At the r²SCAN+rVV10 level, Ba2PaS5H in No. 36 shows a calculated E_g of 1.8 eV. According to HSE06, CuLi7 in No. 65 (sheared by +1.5% between the [010] and [100] axes) (remark: doubtful: it relaxed to a cell whose proportions differ from the given one's by over 8%) has a calculated E_g of 0.0 eV. According to HSE06, NiLaCl in No. 164 has a calculated E_g of 0.6 eV. At the r2SCAN level, SrRh2Ga2B in P4/mmm shows a calculated E_g of 0.0 eV. At the HSE06 level, AlZnON in No. 156 shows a calculated E_g of 3.8 eV. According to r2SCAN, Ga16Ni7Ti6 in No. 225 has a calculated E_g of 0.0 eV. According to LDA, Sn2AuPd2 in No. 156 has a calculated E_g of 0.0 eV. At the HSE12 level, the (001) surface of K2OsBr6 in C2/m (17.8 Å film) shows a calculated E_g of 1.9 eV. At the r²SCAN+U level, Mn2MgCuBa2F14 in No. 2 shows a calculated E_g of 1.9 eV. At the HSE06 level, CrF3 in No. 148 shows a calculated E_g of 5.4 eV. According to HSE06, AlIn5Sb6 in No. 115 has a calculated E_g of 0.6 eV. According to HSE06, IrLaCaGe2 in No. 12 has a calculated E_g of 0.0 eV. At the HSE06 level, CrMn3S8 in No. 166 shows a calculated E_g of 0.0 eV. According to r2SCAN, Pd14FeCr in No. 123 has a calculated E_g of 0.0 eV. At the PBEsol level, a (110) slab of Cu2Au in No. 139 (t_film = 4.3 Å) shows a calculated E_g of 0.0 eV. At the HSE06 level, HfGeTe4 in No. 36 shows a calculated E_g of 0.8 eV. Experiment gives it a band gap of 0.6 eV (UV-vis-NIR absorption). According to r2SCAN, NaAlC2N4 in No. 60 has a calculated E_g of 4.1 eV. According to optB88-vdW, PtCs2I6 in No. 225 ((111) plane strained biaxially by +1.5%) (remark: doubtful: the gap is so narrow that the bands may be crossed or inverted) has a calculated E_g of 0.1 eV. In experiments on unstrained PtCs2I6 (Fm-3m), the optical gap is 1.3 eV (powder, UV-vis-NIR with integrating sphere). At the HSE06 level, A15 RhNb3 shows a calculated E_g of 0.0 eV. When it is measured, the band gap is 0 eV (a metal, no gap). At the r2SCAN level, Zn6AgRh in No. 25 shows a calculated E_g of 0.0 eV. According to LDA, ScZrRuPt in F-43m (+2% biaxial strain in the (001) plane) has a calculated E_g of 0.0 eV. At the r2SCAN level, ZrTi3N4 in Cmmm shows a calculated E_g of 0.0 eV. According to r2SCAN, Au4CuSr2Ge3 in No. 115 has a calculated E_g of 0.0 eV. At the r2SCAN level, PaPSe in No. 139 shows a calculated E_g of 0.0 eV.